Computed values

Q: What does DFT-PBE give for V$_{2}$H [P4/nmm, #129]?
A: The bulk modulus B is 186 GPa.
In the lab, VH0.5 (alloy) shows a bulk modulus of 193.5 GPa (298 K, DAC XRD compression).

Q: What does DFT-r2SCAN give for NaGaH$_{4}$ [P6$_{2}$22, #180]?
A: The bulk modulus B is 13 GPa.

Q: What does DFT (LDA) give for Ge?
A: The bulk modulus B is 72 GPa.
Experiment gives Ge (Fd-3m) a bulk modulus of 75 GPa (4-coordinated).

Task: estimate the PET-OMAD-S (machine-learned potential) result for Ta3NbC4 [Pm-3m].
Answer: bulk modulus B 299 GPa

Task: estimate the DFT-PBEsol result for GaBAs2 [P-4m2] (-2.4% uniaxial strain along [110]).
Answer: bulk modulus B 100 GPa

Q: What does PET-OMAD-S (machine-learned potential) give for CaWO4 [I41/amd]?
A: The bulk modulus B is 77 GPa.
As measured, CaWO4 (scheelite, I41/a) has a bulk modulus of 74 GPa (powder, ADXRD in diamond-anvil cell).

Task: estimate the DFT-PBEsol result for Zn3CdTe4 [P-43m].
Answer: bulk modulus B 48 GPa

Q: What does r²SCAN+rVV10 give for TlLuS$_{2}$ [P$\bar{3}$m1, #164]?
A: The bulk modulus B is 55 GPa.

Task: estimate the DFT-PBEsol result for B1 YS (at 1.5 GPa).
Answer: bulk modulus B 111 GPa
Experiment gives YS (Fm-3m) at ambient pressure a bulk modulus of 93 GPa.

Q: What does PET-MAD-S 1.6 (machine-learned potential) give for TaVGe [P3m1, #156]?
A: The bulk modulus B is 166 GPa.

Task: estimate the DFT-r2SCAN result for ScPtAl [Pnma, #62].
Answer: bulk modulus B 136 GPa

Q: What does DFT-PBEsol give for B2AsSb [P-4m2] (+1% biaxial strain in the (100) plane)?
A: The bulk modulus B is 112 GPa.

Q: What does DFT-PBE give for ScCuGa [Pnma]?
A: The bulk modulus B is 95 GPa.

Task: estimate the DFT-PBE result for KF [Fm$\bar{3}$m, #225].
Answer: bulk modulus B 30 GPa
In the lab, it shows a bulk modulus of 30.5 GPa (rocksalt, 293 K).

Task: estimate the r²SCAN+rVV10 result for Lu$_{3}$Zn$_{2}$P$_{3}$S$_{2}$ [R3m, #160].
Answer: bulk modulus B 88 GPa

Task: estimate the PET-OMAD-S (machine-learned potential) result for TaNbC2 [P-4m2].
Answer: bulk modulus B 220 GPa

Q: What does DFT-r2SCAN give for IrAu$_{2}$Zn$_{3}$ [Amm2, #38]?
A: The bulk modulus B is 150 GPa.

Task: estimate the DFT-PBEsol result for GaAlN$_{2}$ [R$\bar{3}$m, #166].
Answer: bulk modulus B 249 GPa

Q: What does DFT-PBEsol give for Sr [Im$\bar{3}$m, #229]?
A: The bulk modulus B is 13 GPa.
In experiments on Sr (Fm-3m), the bulk modulus is 11.6 GPa (300 K).

Task: estimate the r²SCAN+rVV10 result for SrOs2As2 [I4/mmm].
Answer: bulk modulus B 92 GPa

Task: estimate the r²SCAN+rVV10 result for NaTl$_{2}$BiF$_{6}$ [C2/c, #15].
Answer: bulk modulus B 35 GPa

Q: What does PET-OMAD-S (machine-learned potential) give for Pb$_{4}$TeSe$_{3}$ [Pm$\bar{3}$m, #221]?
A: The bulk modulus B is 46 GPa.

Task: estimate the PET-MAD-S 1.6 (machine-learned potential) result for Ni3Sn2P2 [R-3m].
Answer: bulk modulus B 100 GPa

Task: estimate the DFT-PBEsol result for antifluorite Na$_{2}$S (+1% (001) biaxial strain).
Answer: bulk modulus B 28 GPa
In the lab, unstrained Na2S (antifluorite, Fm-3m) shows a bulk modulus of 49.4 GPa.

Task: estimate the DFT-r2SCAN result for chalcopyrite ZnGeAs2 [I-42d].
Answer: bulk modulus B 70 GPa

Task: estimate the PBE+D3(BJ) result for brucite-type H$_{2}$CdO$_{2}$ (-2.4% (0001) biaxial strain).
Answer: bulk modulus B 53 GPa
Experiment gives unstrained H2CdO2 (P-3m1) a bulk modulus of 37.6 GPa (powder, 300 K, X-ray diffraction in a diamond anvil cell).

Q: What does rev-vdW-DF2 give for BP [P-6m2]?
A: The bulk modulus B is 70 GPa.
As measured, BP (zinc blende, F-43m) has a bulk modulus of 173 GPa (elastic measurements).

Task: estimate the DFT-r2SCAN result for ZrCoZnGa$_{4}$ [P4/mmm, #123] (without spin polarization).
Answer: bulk modulus B 122 GPa

Q: What does PET-OMAD-S (machine-learned potential) give for LaPd [Cmcm, #63] (remark: doubtful: it relaxed to a cell whose proportions differ from the given one's by over 8%)?
A: The bulk modulus B is 63 GPa.

Task: estimate the DFT-PBEsol result for zinc-blende InP [F-43m] (-0.75% biaxial strain in the (111) plane).
Answer: bulk modulus B 70 GPa
In experiments on unstrained InP (zincblende, F-43m), the bulk modulus is 71.1 GPa (ultrasonic).

Task: estimate the DFT-PBEsol result for SrAlSiH [P3m1, #156].
Answer: bulk modulus B 55 GPa

Task: estimate the DFT-r2SCAN result for YCuP [P6$_{3}$/mmc, #194].
Answer: bulk modulus B 118 GPa